## Ag2Se (Pnma)
GGA-PBEsol results
volume: 19 Å³ per atom
measured: Ag2Se (P212121): volume 19.80 Å³/atom (diffraction)

## Cu2CdGeSe3Te (Cm)
HSE results
volume: 25 Å³ per atom

## CePtPO (P4/nmm), at 8 GPa
SevenNet-0 (machine-learned potential) results
volume: 16 Å³ per atom

## Ta2RhCu5 (Amm2)
GGA-PBEsol results
volume: 13 Å³ per atom